We ran r2SCAN on In8Mg3Sr3 [#71] and found that its electron phonon coupling lambda is 0.38, its three lowest branches share of lambda is 21 %, its superconducting temperature is 0.12 K, its superconducting temperature anisotropic is 0.15 K, its superconducting temperature by McMillan's formula is 0.14 K and its superconducting temperature by Allen and Dynes formula is 0.14 K.

We ran r2SCAN on B2Co3Hf [#191] and found that its bulk modulus is 273 GPa.

When wurtzite AlN [#186] is calculated with r2SCAN+rVV10, the magnetic moment is 0.00 μB/atom.

When Fe4MgNiO8 [#160] is calculated with r2SCAN+U and HSE06, the elastic constant (C11) is 304 GPa, the elastic constant (C12) is 134 GPa, the elastic constant (C13) is 122 GPa, the elastic constant (C33) is 291 GPa, the elastic constant (C44) is 62.2 GPa and the elastic constant (C14) is 17.9 GPa.

We ran r2SCAN on La2Ni3InSi4 [P-4m2] (remark: metallic, and in good metals electrons carry most of the heat) and found that its bulk over shear modulus is 1.86, its longitudinal sound speed is 5.58 km/s, its transverse sound speed is 3.12 km/s, its mean sound speed is 3.48 km/s, its Debye temperature is 400 K and its minimum lattice thermal conductivity is 0.98 W/(m K).

When a (0 1 1)-oriented CoGe surface [#62] is calculated with r2SCAN (remark: on (011), with the saddle 0.32 eV below the gas), the barrier to splitting gaseous H2 in r2SCAN is 0 eV.

When Ho3WB7 [Cmcm] is calculated with r2SCAN (remark: metallic, and in good metals electrons carry most of the heat), the bulk over shear modulus is 1.13, the longitudinal sound speed is 6.44 km/s, the transverse sound speed is 4.10 km/s, the mean sound speed is 4.51 km/s, the Debye temperature is 590 K and the minimum lattice thermal conductivity is 1.6 W/(m K).

When CsNiO2 [Fd-3m] is calculated with r2SCAN+U, the formation energy is -1.14 eV/atom.

When AgErTe2 [#113] is calculated with r2SCAN, the powder d is 2.65 pm/V, the largest d with pump and harmonic polarised alike is 3.63 pm/V and the Miller ratio is 0.004 pm/V.

When BaFeF6 [R-3m] is calculated with r2SCAN+U, the interband ε2 (3 eV) is 0.26 and the interband ε2 (5 eV) is 2.2.

When amorphous Si92Ca8 oxynitride with 28% N is calculated with r2SCAN (remark: a learned potential made the glass), the static dielectric constant is 5.508.

We ran GAM on Mn5Te4 [#87] (ferromagnetic configuration) and found that its magnetic moment is 2.50 μB/atom.

When AsCa2 [#139] is calculated with r2SCAN+rVV10, the absorption of a small sphere in water (400 to 700 nm) is 5.6 μm²/μm³ and the absorption of a small sphere in water (700 to 1350 nm) is 2.6 μm²/μm³.

We ran r2SCAN on Nb4Re [#166] and found that its reflectance (450 nm) is 59 %, its reflectance (550 nm) is 57 %, its reflectance (633 nm) is 60 % and its reflectance (650 nm) is 61 %.

When Ir2Zr [#65] is calculated with r2SCAN, the volume is 16.2 Å³/atom. In the lab, Ir2Zr (Fd-3m) shows a volume of 16.61 Å³/atom (diffraction).

When C2CrN2Ti3 [#187] (lattice parameters set to CrMo3C2N2 values) is calculated with PBEsol, the density of states within about 0.2 eV of the Fermi level is 0.738 states/eV per atom.